Measured properties

Experiments find that RbNa2Mn3P4ClO14 (C2/c, Z = 4, 293 K, diffraction) has a volume of the unit cell of 1337 Å³.
Experiments find that GaPO4 (P3121, Z = 3, single crystal) has a volume of the unit cell of 229.8 Å³.
Experiments find that ZnMnO3 (trigonal, R-3, hexagonal axes, Z = 6) has a volume of the unit cell of 294.6 Å³.
Experiments find that Cs2NaLuCl6 (elpasolite (cubic K2NaAlF6 type), Fm-3m, Z = 4, powder X-ray diffraction) has a volume of the unit cell of 1210 Å³.
Experiments find that GaMo4S8 (F-43m, Z = 4, diffraction) has a volume of the unit cell of 924 Å³.
Experiment gives PdF2 (rutile, P42/mnm, 6 atoms per cell, X-ray powder diffraction) a volume of the unit cell of 83.24 Å³.
Experiment gives SrSiO3 (C2/c, 60 atoms per cell, 293 K, diffraction) a volume of the unit cell of 892.1 Å³.
Experiments find that K2NaGaP2 (Ibam, 24 atoms per cell, diffraction) has a volume of the unit cell of 613.4 Å³.
Experiments find that GdRh2 (C15 Cu2Mg type, Fd-3m, 24 atoms per cell) has a volume of the unit cell of 424.2 Å³.
Experiments find that Ag3AsS3 (R3c, hexagonal axes, 42 atoms per cell, 299 K, powder XRD) has a volume of the unit cell of 880.9 Å³.
Experiments find that Ca4Sb2O (I4/mmm, Z = 2, diffraction) has a volume of the unit cell of 357.5 Å³.
Experiments find that Mg2BO3F (Pnma, Z = 4, diffraction) has a volume of the unit cell of 271.4 Å³.
Experiment gives TmIn3 (Pm-3m, 4 atoms per cell, diffraction) a volume of the unit cell of 94.88 Å³.
Experiment gives Mn4Ta2O9 (P-3c1, Z = 2, synchrotron powder X-ray diffraction) a volume of the unit cell of 353.5 Å³.
Experiment gives Ba2PBr (anti-α-NaFeO2 type, R-3m, hexagonal axes, Z = 3) a volume of the unit cell of 441.6 Å³.
Experiments find that FeCO3 (calcite type, R-3c, hexagonal axes, 30 atoms per cell) has a volume of the unit cell of 293.1 Å³.
Experiments find that KCu4Se3 (P4/mmm, 8 atoms per cell) has a volume of the unit cell of 157 Å³.
Experiments find that In4GeS4 (Pa-3, Z = 8, diffraction) has a volume of the unit cell of 1782 Å³.
Experiment gives BN (hexagonal (h-BN), P63/mmc, Z = 2) a volume of the unit cell of 36.05 Å³.
Experiment gives Nd2V2H2Se4O17 (C2/c, 108 atoms per cell, 293 K, diffraction) a volume of the unit cell of 1428 Å³.
Experiment gives K2PbO3 (Cmc21, Z = 4) a volume of the unit cell of 451.1 Å³.
Experiments find that NiP3 (NiP3 type, Im-3, 32 atoms per cell, annealed at 700 C, with NiP2, XRD) has a volume of the unit cell of 478.4 Å³.
Experiments find that Lu2TeO6 (hexagonal, P321, 27 atoms per cell) has a volume of the unit cell of 351.6 Å³.
Experiment gives RbUAgS3 (Cmcm, 24 atoms per cell, 153 K, diffraction) a volume of the unit cell of 618.2 Å³.
Experiments find that RbCu2H2C3N3O (P21/c, 48 atoms per cell, diffraction) has a volume of the unit cell of 751.3 Å³.
Experiments find that UH14C3S2N2O11 (P2/c, Z = 2, 150 K, diffraction) has a volume of the unit cell of 625.4 Å³.
Experiment gives YbFe4Cu3O12 (Im-3, Z = 2, 300 K, diffraction) a volume of the unit cell of 390 Å³.
Experiment gives DyMnO3 (P63cm, 30 atoms per cell, diffraction) a volume of the unit cell of 379.1 Å³.
Experiment gives LiAlO2 (P41212, 16 atoms per cell, single crystal, 298 K, single-crystal neutron diffraction) a volume of the unit cell of 167.1 Å³.
Experiments find that MnB2F8 (Pnma, 44 atoms per cell, diffraction) has a volume of the unit cell of 509.6 Å³.
Experiments find that Sb6S2O15 (Ccc2, Z = 4, diffraction) has a volume of the unit cell of 1350 Å³.
Experiments find that SiC (hexagonal, P63mc, Z = 6) has a volume of the unit cell of 123.6 Å³.